{"formula": "HfSnGe2O7", "sg": "C2", "xc": "r²SCAN", "field gradient Vzz (Ge) [×10²¹ V/m²]": 4.52, "field gradient's asymmetry (Ge)": 0.38, "quadrupole coupling size (Ge) [MHz]": 21.4, "highest NQR line (Ge) [MHz]": 3.52}
{"formula": "SbBiTeSe2", "sg": "Cm", "xc": "LDA", "computed smallest direct gap [eV]": 0.507, "measured": "SbBiTeSe2 (tetradymite solid solution, R-3m): band gap 0.3 eV (77 K, scanning tunneling spectroscopy)"}
{"formula": "RbNp2Cl8", "sg": "P-1", "xc": "r²SCAN+U", "plasma frequency [eV]": 0.38, "rms Fermi velocity [×10⁵ m/s]": 0.62, "resistivity times mean free path [×10⁻¹⁶ Ω m²]": 226, "lowest plasma frequency [eV]": 0.15, "highest plasma frequency [eV]": 0.62, "resistivity times mean free path along best axis [×10⁻¹⁶ Ω m²]": 89.4}
{"formula": "MoCrSi4", "sg": "C2/m", "xc": "r²SCAN", "remark": "metallic, and in good metals electrons carry most of the heat", "bulk over shear modulus": 1.12, "longitudinal sound speed [km/s]": 9.03, "transverse sound speed [km/s]": 5.76, "mean sound speed [km/s]": 6.33, "Debye temperature [K]": 812, "minimum lattice thermal conductivity [W/(m K)]": 2.1}
{"formula": "Ba2MgAsP", "sg": "Cmc21", "xc": "r²SCAN+rVV10 and r²SCAN", "elastic constant (C11) [GPa]": 82.8, "elastic constant (C12) [GPa]": 23.0, "elastic constant (C13) [GPa]": 25.7, "elastic constant (C22) [GPa]": 62.7, "elastic constant (C23) [GPa]": 31.9, "elastic constant (C33) [GPa]": 57.1}
{"formula": "InGaPSb", "sg": "P3m1", "case": "(11-20) surface, 6.3 Å slab", "xc": "PBEsol+D3(BJ)", "remark": "doubtful: it includes the strain energy of another functional's geometry", "surface energy [J/m2]": 0.6}
{"formula": "Ba3EuI8", "sg": "I4/mmm", "xc": "r²SCAN+rVV10", "electrons per atom (filled shells, Ba 5p)": 6.0, "band centre from the valence band top (filled shells, Ba 5p) [eV]": -14.43, "electrons per atom (filled shells, Eu 5d)": 1.1, "electrons per atom (filled shells, Eu 4f)": 7.0, "band centre from the valence band top (filled shells, Eu 4f) [eV]": -0.09, "electrons per atom (filled shells, I 5p)": 5.7}
{"formula": "Hf2TaNb5", "sg": "I4/mmm", "xc": "r²SCAN", "electrons per atom (filled shells, Hf 5d)": 2.9, "band centre from the Fermi level (filled shells, Hf 5d) [eV]": -1.51, "electrons per atom (filled shells, Ta 5d)": 4.0, "band centre from the Fermi level (filled shells, Ta 5d) [eV]": -1.73, "electrons per atom (filled shells, Nb 4d)": 4.3, "band centre from the Fermi level (filled shells, Nb 4d) [eV]": -1.65}
{"formula": "LiCePO", "sg": "P4/nmm", "xc": "r²SCAN", "energy above hull [meV/atom]": 38, "cohesive energy [eV/atom]": 5.08, "density [g/cm³]": 4.99}
{"formula": "MgInSb", "sg": "Pnma", "xc": "r²SCAN+rVV10", "bulk modulus [GPa]": 36}
{"formula": "Na5Ca2LaN2", "sg": "R-3m", "case": "spin-orbit: if heavy", "xc": "phonons alone in r²SCAN, at 300 K", "phonon-limited resistivity at 300 K in r2SCAN, with any correction for spin-orbit coupling [μΩ cm]": 6.77, "mean free path of electrons at 300 K in r2SCAN, with any correction for spin-orbit coupling [nm]": 31.7}
{"formula": "Zr6C5", "sg": "P3112", "xc": "r²SCAN", "states at the Fermi level [per eV per atom]": 0.25}